DFT results

DFT (r2SCAN) run on YPd₂Al₉ [I4₁/amd] finished: energy above hull = 92 meV/atom, cohesive energy = 4.16 eV/atom, states at Fermi level = 0.39 per eV per atom, unenhanced Sommerfeld coefficient = 11.0 mJ/(mol K²), density = 4.50 g/cm³
DFT (r2SCAN) run on Sr₃Pd₇Al₂ [R3̄m] finished: energy above hull = 0.0 meV/atom, cohesive energy = 4.21 eV/atom, states at Fermi level = 0.35 per eV per atom, unenhanced Sommerfeld coefficient = 10.0 mJ/(mol K²), density = 7.53 g/cm³
DFT (r2SCAN) run on La₃Cu [Pnma] finished: energy above hull = 21 meV/atom, cohesive energy = 3.99 eV/atom, states at Fermi level = 0.89 per eV per atom, unenhanced Sommerfeld coefficient = 8.40 mJ/(mol K²), density = 6.24 g/cm³
r2SCAN+rVV10 run on 2H-MoSe₂ finished: volume at 300 K = 20.82 Å³/atom, density at 300 K = 6.75 g/cm³, static bulk modulus = 38 GPa, bulk modulus at 0 K = 37 GPa, bulk modulus at 300 K = 35 GPa, heat capacity at constant pressure at 300 K = 68.7 J/(mol K); vs experiment: density 6.9 g/cm³, bulk modulus 45.7 GPa, heat capacity 70.59 J/(mol K) (298.15 K, adiabatic calorimetry)
DFT (r2SCAN) run on Ba₂RhCu₃Sb₄ [P4̄m2] finished: energy above hull = 93 meV/atom, cohesive energy = 3.70 eV/atom, states at Fermi level = 0.36 per eV per atom, unenhanced Sommerfeld coefficient = 8.5 mJ/(mol K²), density = 7.42 g/cm³, formation energy with spin-orbit coupling = -0.562 eV/atom
DFT (r2SCAN) run on Y₃Mg₄Ni₄ [Immm] finished: energy above hull = 85 meV/atom, cohesive energy = 3.62 eV/atom, states at Fermi level = 0.64 per eV per atom, unenhanced Sommerfeld coefficient = 16.5 mJ/(mol K²), density = 4.67 g/cm³
DFT (r2SCAN) run on CoRh6Zn [C2/m] finished: energy above hull = 26 meV/atom, cohesive energy = 4.94 eV/atom, states at Fermi level = 0.81 per eV per atom, unenhanced Sommerfeld coefficient = 15.28 mJ/(mol K²), density = 11.49 g/cm³
PBEsol+DMFT run on SmTiGe [I4/mmm], (100) surface, 4.0 Å thin film finished: electronic heat capacity coefficient γ = 17.949 mJ/(mol K²)
r2SCAN+rVV10 run on ordered Sn₀.₇₅Ge₀.₂₅Te [P4/mmm] finished: energy above hull = 31 meV/atom, cohesive energy = 3.26 eV/atom, states at Fermi level = 0.008 per eV per atom, unenhanced Sommerfeld coefficient = 0.036 mJ/(mol K²), density = 6.42 g/cm³, formation energy with spin-orbit coupling = -0.187 eV/atom
PBEsol+DMFT run on PdNi₃ [R3̄m] finished: electronic heat capacity coefficient γ = 96.68 mJ/(mol K²)
DFT (r2SCAN) run on Y₅HfAs₆ [C2/m] finished: energy above hull = 2 meV/atom, cohesive energy = 5.39 eV/atom, states at Fermi level = 0.17 per eV per atom, unenhanced Sommerfeld coefficient = 4.8 mJ/(mol K²), density = 6.28 g/cm³, formation energy with spin-orbit coupling = -1.703 eV/atom
PBEsol+DMFT run on Fe₇Ni₃ [C2/m] finished: electronic heat capacity coefficient γ = 196.1 mJ/(mol K²)
r2SCAN+rVV10 run on a-Se₀.₄₉Ge₀.₃₇Te₀.₁₄ (remark: a learned potential made the glass) finished: vibrational entropy at 300 K = 4.93 k_B per atom, zero-point energy = 26.6 meV/atom
r2SCAN+rVV10 run on Ca₂Bi [I4/mmm] finished: volume at 300 K = 33.13 Å³/atom, density at 300 K = 4.83 g/cm³, static bulk modulus = 35 GPa, bulk modulus at 0 K = 34 GPa, bulk modulus at 300 K = 33 GPa, heat capacity at constant pressure at 300 K = 74.4 J/(mol K); vs experiment: volume 30.71 Å³/atom (diffraction)
DFT (r2SCAN) run on B1 LuS finished: energy above hull = 0.0 meV/atom, cohesive energy = 5.71 eV/atom, states at Fermi level = 0.41 per eV per atom, unenhanced Sommerfeld coefficient = 1.92 mJ/(mol K²), density = 8.92 g/cm³
PBEsol+DMFT run on ordered Hf₀.₅Ti₀.₅Ge [R3̄m] finished: electronic heat capacity coefficient γ = 1.316 mJ/(mol K²)